Simulation summary

According to DFT-HSE06, magnesium orthosilicate (P3̄m1) (-2.4% biaxial strain in (0001), no Poisson relaxation) has an electron effective mass of 0.42 electron masses.

At the DFT-r2SCAN level, CaRh₂P₂ (I4/mmm) shows a field gradient Vzz (P) of 3.74 ×10²¹ V/m² and a field gradient's asymmetry (P) of 0.00.

According to DFT-r2SCAN, the (100) surface of PbTeO3 (P41) (ending in O over O and Pb2Te2) has an outer atoms move out from slab middle (O) of -0.29 Å.

According to PBEsol+DMFT, Fe2Ir2Pd3 (R3m) (on the lattice of Fe2Co2Pd3) has a calculated band gap of 0.00 eV.

When MnTe (P63/mmc) is measured, the band gap is 1.3 eV (roughly, an indirect gap, at liquid-helium temperature, on a bulk sample). At the PBEsol+DMFT level, manganese telluride (P6₃/mmc) (remark: not the ground state) shows a calculated band gap of 0.00 eV.

According to DFT-r2SCAN, MoNi₂Au (P4/mmm) has a states at the Fermi level of 0.63 per eV per atom.

According to r2SCAN+rVV10 shifted to the HSE06 gap, IrTe₆I₃ (R3̄c) has a refractive index at long wavelengths of 3.72, an electronic permittivity of 13.9, a refractive index at 589 nm of 4.06, a birefringence at long wavelengths of 0.476, a birefringence at 589 nm of 0.480 and an onset of direct absorption at 1 per μm of 1.30 eV.

At the DFT-r2SCAN level, Au4GeP10 (R3m) shows a formation energy of -0.09 eV per atom.

At the DFT-r2SCAN level, Ca₃SeC₃ (P6̄m2) (uniaxial [0001] strain of -1.5%) shows a lowest optical phonon at the zone centre (negative if imaginary) of 88.37 cm⁻¹.

At the DFT (LDA) level, ZrPt₃B (Pm3̄m) shows a lowest optical phonon at the zone centre (negative if imaginary) of -123.3 cm⁻¹.

According to r2SCAN with HSE06 band edges, Al_Mg in magnesium cyanamide (R3̄m) has a zero phonon line (hole capture at charge 0) of 3.45 eV, a relaxation energy (hole capture at charge 0) of 2.19 eV, a mean phonon energy (hole capture at charge 0) of 103 meV, a lower bound on the Huang Rhys factor (hole capture at charge 0) of 21.2, a classical barrier to nonradiative capture (hole capture at charge 0) of 0.18 eV and an emission peak if radiative (hole capture at charge 0) of 1.27 eV.

At the DFT-HSE06 level, Hf₂GeN (P6₃/mmc) (remark: without LO-TO splitting) shows a highest zone-center phonon of 543 cm⁻¹.

At the r2SCAN+DMFT at 600 K with no U on the anions level, TiNbO₄ (P2₁2₁2) (double counting: following, bands: r2scan, kelvin: 600, wavelength: 5000) shows a paramagnet's gap in DMFT's optics of 0.0 eV, a reflectance at 5000 nm by DMFT of 73 %, an absorption coefficient at 5000 nm by DMFT of 16.7 per μm, a weight of the conductivity under 0.5 eV by DMFT, as a share of the bands' of 61 %, a solar absorptance of a flat surface by DMFT of 75 % and a daylight transmittance of a metal's 10 nm film by DMFT of 87 %.

At the r2SCAN+rVV10 level, Ba₂ZnPuS₅ (Cmc2₁) shows a volume of 25.8 Å³ per atom.

At the DFT-r2SCAN level, La₅Al₂As (I4/mcm) shows an electrons per atom (filled shells, La 5d) of 2.2, a band centre from the Fermi level (filled shells, La 5d) of -1.54 eV, an electrons per atom (filled shells, La 4f) of 0.1, a band centre from the Fermi level (filled shells, La 4f) of -1.09 eV, an electrons per atom (filled shells, Al 3p) of 2.1 and a band centre from the Fermi level (filled shells, Al 3p) of -1.34 eV.

According to r2SCAN on a learned potential's paths, Y vacancy hopping in gamma-yttrium disilicate (P2₁/c) (ion charge: 3, path: the easiest that leads in all three directions) has a migration barrier in all three directions of 2.34 eV.

At the DFT-r2SCAN level, Fr₂LiRh₃F₁₂ (R3̄m) shows a hole mass (in the ab plane) of 7.9 m_e and a hole mass (along c) of 48 m_e.

At the DFT-r2SCAN level, cadmium metavanadate (C2/m) shows a rms displacement at 298 K (O, a) of 0.133 Å, a rms displacement at 298 K (O, b) of 0.105 Å and a rms displacement at 298 K (O, c) of 0.106 Å.

According to DD-r2SCANH with spin-orbit coupling, Mg₂TaN₃ (Cmc2₁) has a calculated band gap of 4.81 eV.

According to r2SCAN+rVV10, AgAlSiTe₄ (I4̄) (evaluated at temperature T = 300 K) has a median free path (heat carriers) of 78 nm, a median speed (heat carriers) of 1.7 km/s and a median lifetime (heat carriers) of 39 ps.

At the DFT-r2SCAN level, Mg₃Pt₄In₄ (Immm) shows a permittivity at 633 nm (ε1) of -14 and a permittivity at 633 nm (ε2) of 16.

At the DFT-r2SCAN level, HfCuAl5 (P4/mmm) shows a states at Fermi level with spin-orbit coupling of 0.45 per eV per atom and a cohesive energy with spin-orbit coupling of 4.23 eV/atom.

At the DFT-r2SCAN level, Ti₄GeSi₇ (P1̄) (remark: without LO-TO splitting) shows a highest zone-center phonon of 454 cm⁻¹.

At the DFT-r2SCAN level, KNaAl₂O(AsO₄)₂ (Pnma) (evaluated at temperature T = 300 K) shows a lattice thermal conductivity within one 100 nm grain (a) of 0.88 W/(m K) and a lattice thermal conductivity within one 100 nm grain (b) of 1.6 W/(m K).

At the r2SCAN+rVV10 level, manganese disulfide (C2/m) shows an electron effective mass of 1.10 electron masses.

At the DFT-r2SCAN level, Ni3Pt3Sn2 (Pmmm) shows a volume of 14.6 Å³ per atom.

At the DFT-PBEsol level, Sbᵢ[0] in LiCaSb (Pnma) (pure-element reservoirs, 24-atom supercell) (remark: doubtful) shows a formation energy of 2.93 eV.

According to r2SCAN+rVV10, Y₄ZrSb₅ (I4/m) has a mean Bader basin volume (Y) of 16.6 Å³, a mean Bader basin volume (Zr) of 17.0 Å³ and a mean Bader basin volume (Sb) of 40.0 Å³.

At the DFT-r2SCAN level, Zr8NiPtGa2 (P422) shows an elastic constant C33 of 172.0 GPa, an elastic constant C44 of 29.23 GPa, a Poisson's ratio (Hill average) of 0.413, a longitudinal speed of sound in a polycrystal of 4.404 km/s, a transverse speed of sound in a polycrystal of 1.694 km/s and an elastic Debye temperature of 211.0 K.

According to r2SCAN with spin–orbit coupling, holes in RhSiTe (P21/c) (remark: The undoped crystal's own electrons and holes change the coefficient by 10 μV/K or more up to 10¹⁸ per cm³ at 600 K and up to 10¹⁹ at 900 K, and the second set's often at heavier doping and lower temperature too. Those values hang on the gap, and on giving electrons and holes the same relaxation time. r2SCAN usually makes a gap too narrow. HSE06 gives these bands a gap of 0.95 eV) has a Seebeck coefficient at 900 K (doping 1e+18 per cm³) of 160 μV/K, a Seebeck coefficient at 900 K (doping 1e+19 per cm³) of 423 μV/K, a Seebeck coefficient at 900 K (doping 1e+20 per cm³) of 324 μV/K and a Seebeck coefficient at 900 K (doping 1e+21 per cm³) of 146 μV/K.

At the r2SCAN+U shifted to the HSE06 gap level, Tl₂U₃TaO₁₂ (P1̄) shows a refractive index at long wavelengths of 2.04, an electronic permittivity of 4.17, a refractive index at 589 nm of 2.11, a birefringence at long wavelengths of 0.011, a birefringence at 589 nm of 0.008 and a Abbe number of 22.

According to DFT-r2SCAN, Pt₆Ge₂Si (P6̄2m) has an elastic constant (C11) of 260 GPa, an elastic constant (C12) of 213 GPa, an elastic constant (C13) of 174 GPa, an elastic constant (C33) of 220 GPa and an elastic constant (C44) of 73.7 GPa.